formula, symmetry, case, method, remark, result, observed
LaNiPdGa, "R3m, rhombohedral", -, r²SCAN, -, nearest-neighbour Ni–Ga distance 2.49 Å; nearest-neighbour Pd–Ga distance 2.57 Å; nearest-neighbour La–Ni distance 2.97 Å, -
bcc Nb(110) grown on tetragonal InGaP2(100) [zincblende (110)], -, -, r2SCAN+rVV10, this method failed a lab check: work of separation, ideal work of separation 2.86 J/m², -
Nb3Fe8Pt, "P3m1, trigonal", -, r²SCAN, -, shear elastic modulus 82.5 GPa; Young's modulus of elasticity 213 GPa; transverse contraction ratio 0.29; ρ_calc 9.50 g/cc; bulk modulus (K) 169 GPa; Ranganathan–Ostoja-Starzewski anisotropy index 0.15, -
Ac3FeO6, Cmc21, -, r2SCAN+U, -, Curie point 8.2 K; mean-field ordering temperature 13 K; Weiss temperature 13 K; spin-wave bandwidth 2.4 meV; spin-wave stiffness 5.6 meV Å²; exchange stiffness constant Aex 0.06 pJ/m, -
delafossite AgRhO2, "R-3m, rhombohedral", Rh-on-Ag antisite defect (Rh_Ag), DD-RSH-CAM, -, ε(+/0) − Ev 0.50 eV; donor ionization energy (+/0) 1.92 eV; acceptor ionization energy (0/-) 1.93 eV; Ec − ε(0/-) 0.49 eV; ε(-/2-) − Ev 2.39 eV; Ec − ε(-/2-) 0.03 eV, -
1L-SiH/1L-HfNBr, -, -, r2SCAN+rVV10 with HSE06 band edges, -, barrier height for electrons going from HfNBr to SiH 1.375 eV, -
Ca2Ir2InAl3, "Cm, monoclinic", -, r²SCAN, "metallic, and in good metals electrons carry most of the heat", B/G 1.66; longitudinal elastic wave velocity (vl) 4.15 km/s; transverse elastic wave velocity vt 2.40 km/s; Debye sound velocity vD 2.66 km/s; Debye temperature TD 290 K; theoretical minimum κL 0.66 W m-1 K-1, -
MgRh3Al2, "P4/mmm, tetragonal", -, r²SCAN, -, 400–700 nm absorption cross section per volume of a sphere in water in the small-particle limit 19 μm²/μm³; 700–1350 nm absorption cross section per volume of a sphere in water in the small-particle limit 6.6 μm²/μm³, -
BaEu2PdO5, "P4/mbm, tetragonal", -, r²SCAN, -, hull distance 0.0 meV/atom; cohesive energy 5.31 eV atom⁻¹; ρ_calc 7.97 g/cc, -
Hf3N2, R-3c, -, r²SCAN, -, CIE L* 70; CIE a* 2; CIE 1976 b* coordinate 8; chroma C* 8, -
Y2Rh3Ga, "R-3m, rhombohedral", -, r²SCAN, -, nearest-neighbour Rh–Ga distance 2.54 Å; nearest-neighbour Y–Rh distance 2.89 Å, -
Zr2TiMnS6, R3, "neutral Zr vacancy (site 1 of 2), 30-atom cell", PBEsol+DMFT, -, largest paramagnetic-state d-shell local moment at long times 4.138 μB; largest instantaneous d-electron local moment 4.226 μB, -
RaPtCl6, "R-3m, rhombohedral", -0.75% (0001) biaxial strain, LAK, -, optical transition energy (median) 7.669 eV, -
Rb2HgSiSe4, "I-42m, tetragonal", -, r2SCAN+SOC, -, volume per atom 29.7 Å3/atom, -
Sr6RhRu2O12, "C2/m, monoclinic", -, r²SCAN, -, DOS at the Fermi level 0.082 per eV per atom, -
WTe2, "Pmn21, orthorhombic", -, r2SCAN+SOC, "The undoped crystal's own electrons and holes change the coefficient by 10 μV/K or more up to 10²⁰ per cm³ at 300 K, up to 10²¹ at 600 K and up to 10²¹ at 900 K, and the second set's often at heavier doping and lower temperature too. Those values, of which some even have their sign reversed, hang on the overlap, and on giving electrons and holes the same relaxation time. r2SCAN can close a real gap. HSE06 gives these bands no gap", Seebeck coefficient at zero doping and 300 K with 1/τ(E) ∝ DOS(E) -65 μV/K; Seebeck coefficient at zero doping and 600 K with 1/τ(E) ∝ DOS(E) -75 μV/K; Seebeck coefficient at zero doping and 900 K with 1/τ(E) ∝ DOS(E) -60 μV/K, -
TbCuB5O10, Ibam, -, r2SCAN shifted to the HSE06 gap, -, long-wavelength refractive index 1.67; electronic contribution to the dielectric constant 2.77; index of refraction at 589 nm 1.68; optical birefringence (λ → ∞) 0.108; birefringence Δn at 589 nm 0.116; reciprocal dispersive power 70, -
K3Rh(C2O4)2Cl2·4H2O, "C2/m, monoclinic", -, r²SCAN, -, rms displacement of H along the a axis at 298 K 0.211 Å; rms displacement u_rms of H along [010] at T = 298 K 0.265 Å; rms displacement of H along c at 298 K 0.231 Å; rms displacement of C along the a axis at 298 K 0.139 Å; rms displacement u_rms of C along [010] at T = 298 K 0.133 Å; rms displacement of C along c at 298 K 0.137 Å, -
GeSe, "R-3m, rhombohedral", -, r2SCAN+rVV10, -, shear elastic modulus 21.8 GPa; Young's modulus of elasticity 53.5 GPa; transverse contraction ratio 0.23; ρ_calc 5.30 g/cc; bulk modulus (K) 23.7 GPa; Ranganathan–Ostoja-Starzewski anisotropy index 4.4, "GeSe (Pnma): bulk modulus = 37.9 GPa; GeSe (orthorhombic, Pnma): density = 5.6 g/cm³ (298 K)"
lenaite (AgFeS2), -, -, r²SCAN, -, E_f -0.44 eV atom⁻¹, -
CsNa5Hg3, Cmcm, -, r²SCAN, -, magnetization M 0.00 μB per atom, -
Na4Ti5O12, P-3, -, r²SCAN, -, E(VB) − E(VB−1) 0.00 eV, -
LaAu4ZnIn, "I-4m2, tetragonal", -, PBEsol, -, elastic tensor component C33 191.1 GPa; elastic tensor component C44 22.76 GPa; ν_VRH 0.374; longitudinal sound velocity vl (polycrystalline) 3.418 km/s; transverse elastic wave velocity in the polycrystal 1.532 km/s; elastic Debye temperature θD 191.2 K, -
moissanite-6H (SiC), -, n-type carriers, r2SCAN+SOC, -, Seebeck coefficient at 300 K and a carrier concentration of 1e+18 cm⁻³ -555 μV/K; Seebeck coefficient at 300 K and a carrier concentration of 1e+19 cm⁻³ -357 μV/K; Seebeck coefficient at 300 K and a carrier concentration of 1e+20 cm⁻³ -166 μV/K; Seebeck coefficient at 300 K and a carrier concentration of 1e+21 cm⁻³ -42 μV/K, -
La2MgVO6, "P21/c, monoclinic", -, r2SCAN+U, -, splitting between the top valence band and the next same-spin band 0.00 eV, -
Ti3Rh5, "Cmmm, orthorhombic", -, r²SCAN, -, 400–700 nm absorption cross section per volume of a sphere in water in the small-particle limit 7.4 μm²/μm³; 700–1350 nm absorption cross section per volume of a sphere in water in the small-particle limit 3.5 μm²/μm³, -
Li2CaPbF8, "I-4, tetragonal", -, r2SCAN+SOC, -, hole-band spin splitting 3 meV; spin splitting of the conduction band 0.00 meV, -
Ni3AuIn8, "Ibam, orthorhombic", -, SevenNet-l3i5 (machine-learned potential), -, volume per atom 19.9 Å3/atom, -
Na3PSe4, "Pmn21, orthorhombic", at the lattice parameters of Ag3PSe4, PBEsol, -, average nearest-neighbor distance 2.426 Å; mean Na-site bond distance (CN = 6) 2.952 Å, -
Sr3AlAs3, "Cmce, orthorhombic", "Sr-site Li (Li_Sr), 8f position, fractional coordinates 0, 0.17, 0.15, synthesis conditions most favouring the defect", r2SCAN+rVV10 with HSE06 band edges, further charges may be stable, charge-state 0 formation energy (EF at the VB maximum) 1.38 eV; charge-state -1 formation energy (EF at the VB maximum) 1.67 eV, -
LaY2Si4, "Immm, orthorhombic", -, r²SCAN, -, B0 92 GPa, -
spinel ZnIn2O4, "Fd-3m, cubic", In interstitial (In_i), DD-RSH-CAM, further charges may be stable, ε(3+/2+) − Ev 3.94 eV; Ec − ε(3+/2+) 0.24 eV; ε(2+/+) − Ev 4.07 eV; Ec − ε(2+/+) 0.11 eV; ε(+/0) − Ev 4.15 eV; donor ionization energy (+/0) 0.03 eV, -